Calculated properties

| Crystal | Space group | Case | experimental value | Functional | Remark | Theoretical band-gap energy [eV] |
|---|---|---|---|---|---|---|
| BaSe2 | I41/amd | - | - | HSE06 hybrid DFT | - | 1.53 |
| CrTcF$_{6}$ | No. 12 | - | - | HSE06 hybrid DFT | - | 1.65 |
| Ta$_{2}$Cr$_{3}$C$_{2}$N$_{3}$ | No. 156 | (0001)-plane biaxial strain: -1.5% | - | DFT (PBEsol) | - | 0.00 |
| HfTiCAs | P-3m1 | - | - | r2SCAN meta-GGA | - | 0.00 |
| Ag5Al3 | C2/m | (100) surface, 9.2 Å film | - | HSE06 hybrid DFT | - | 0.00 |
| Pt$_{6}$Mn$_{5}$Fe | No. 12 | fixed Ni$_{6}$Mn$_{5}$Fe cell | - | r2SCAN meta-GGA | doubtful: it relaxed to a cell whose proportions differ from the given one's by over 8% | 0.00 |
| Pb$_{3}$CdTe$_{4}$ | No. 47 | - | - | DFT (PBEsol) | - | 0.00 |
| R-niobium pentoxide | - | strained +3.6% in shear between [010] and [001] | unstrained Nb2O5 (phase not stated): band gap 3.4 eV (approximate) | TASK | - | 3.20 |
| RhTeAt | No. 12 | - | - | HSE06 hybrid DFT | - | 0.47 |
| WMnSrBaO₆ | F4̄3m | - | - | HSE06 hybrid DFT | - | 3.03 |
| LaSH | P-6m2 | at 3 GPa | - | DD-r2SCANH | - | 3.15 |
| CsLiCdTeSe | C2221 | - | - | DD-r2SCANH | - | 3.22 |
| Ti$_{5}$Si$_{2}$C$_{3}$ MAX phase | - | - | - | r2SCAN meta-GGA | - | 0.00 |
| Ag$_{4}$Br$_{3}$Cl$_{2}$ | No. 15 | - | - | HSE06 hybrid DFT | - | 0.00 |
| H$_{6}$Si$_{2}$C$_{2}$O$_{3}$ | No. 150 | - | - | HSE06 hybrid DFT | - | 6.70 |
| ScAu$_{8}$Ag$_{2}$ | No. 12 | (100)-oriented surface, slab thickness = 7.1 Å | - | HSE06 hybrid DFT | - | 0.00 |
| CaMg$_{2}$Cu$_{4}$ | - | (100) film, thickness t ≈ 13 Å (ordered-cell indices) | - | HSE06 hybrid DFT | - | 0.00 |
| K5AgO2Se | P4/mmm | +2% uniaxial strain along [001], other dimensions held | - | HISS | - | 3.25 |
| Ca2Al3Si3O13 | P21/m | - | - | r2SCAN meta-GGA | - | 0.57 |
| tetradymite-type Sb$_{2}$Te$_{2}$Se | - | - | band gap 0.34 eV (296 K, optical transmission) | HSE06 hybrid DFT | - | 0.35 |
| RaCaSe$_{2}$ | No. 166 | - | - | DD-r2SCANH | - | 3.46 |
| Hf$_{2}$ZrO$_{6}$ | No. 87 | - | - | r2SCAN0 | - | 7.36 |
| Cd$_{4}$TeSe$_{3}$ | No. 115 | - | - | HSE06 hybrid DFT | - | 1.35 |
| cesium hexafluorohafnate | No. 164 | - | - | optB88-vdW | - | 7.63 |